{"compound": "NaGaTe2", "space_group": "I4/mcm", "method": "r2SCAN", "atomic volume [Å³ per atom]": 29}
{"compound": "A15 Cr3Ir", "measured": "volume = 12.71 Å³/atom (diffraction)", "method": "PBE0", "atomic volume [Å³ per atom]": 14}
{"compound": "NbNi5", "space_group": "F-43m, #216", "method": "r2SCAN", "atomic volume [Å³ per atom]": 12}
{"compound": "CaMgRh2Ge2", "space_group": "P-3m1", "method": "PET-OMat-S (machine-learned potential)", "atomic volume [Å³ per atom]": 18}
{"compound": "La4PtSeS2", "space_group": "P2/m, #10", "method": "PET-MAD-S 1.6 (machine-learned potential)", "atomic volume [Å³ per atom]": 27}
{"compound": "TiMnIrNi", "space_group": "Pmmm, #47", "method": "r2SCAN", "remark": "not the ground state", "atomic volume [Å³ per atom]": 13}
{"compound": "RhIn2", "space_group": "I4/mcm", "method": "r2SCAN", "atomic volume [Å³ per atom]": 20}
{"compound": "copper germanium telluride", "space_group": "P1, #1", "method": "r2SCAN+rVV10", "atomic volume [Å³ per atom]": 26}
{"compound": "C18H16CdN14O2", "space_group": "P-1, #2", "method": "r2SCAN+rVV10", "atomic volume [Å³ per atom]": 9}
{"compound": "W2Se3Te", "space_group": "P3m1", "system": "+3% biaxial strain in the (0001) plane", "method": "LDA", "atomic volume [Å³ per atom]": 22}
{"compound": "Ti2S2SeTe", "space_group": "Pm, #6", "method": "r2SCAN+rVV10", "atomic volume [Å³ per atom]": 22}
{"compound": "pabstite (BaSnSi3O9)", "measured": "volume = 13.77 Å³/atom (diffraction)", "method": "LDA", "atomic volume [Å³ per atom]": 14}
{"compound": "Hf4BC3", "space_group": "Pm-3m", "system": "+2.4% uniaxial strain along [111]", "method": "PBEsol", "atomic volume [Å³ per atom]": 13}
{"compound": "CsRbCa2P2", "space_group": "P4mm, #99", "method": "HSE06", "atomic volume [Å³ per atom]": 34}
{"compound": "V4Cr", "space_group": "R-3m, #166", "system": "external pressure of 12 GPa", "method": "r2SCAN+SOC", "atomic volume [Å³ per atom]": 12}
{"compound": "TiTaO4", "space_group": "I41md, #109", "method": "MACE-MPA-0 (machine-learned potential)", "atomic volume [Å³ per atom]": 11}